Simulation summary

| crystal | space group | system | method | result | measured |
|---|---|---|---|---|---|
| trigonal Cd2ZnSeTe2 | P3m1 | - | PBE | formation energy per atom -0.51 eV per atom | - |
| B2 TiRu | - | - | PBE | atomic volume 14.7 A^3/atom | volume = 14.47 Å³/atom (diffraction) |
| Zn4GaAsS4 | I-4 | - | r²SCAN | atomic volume 20.4 A^3/atom | - |
| Ta | Im-3m | -0.5% biaxial strain in the (001) plane | PBE | in-plane ρ_0 × λ (⊥ c) 4.078 10⁻¹⁶ Ω m²; out-of-plane (c-axis) ρλ product 4.199 10⁻¹⁶ Ω m² | - |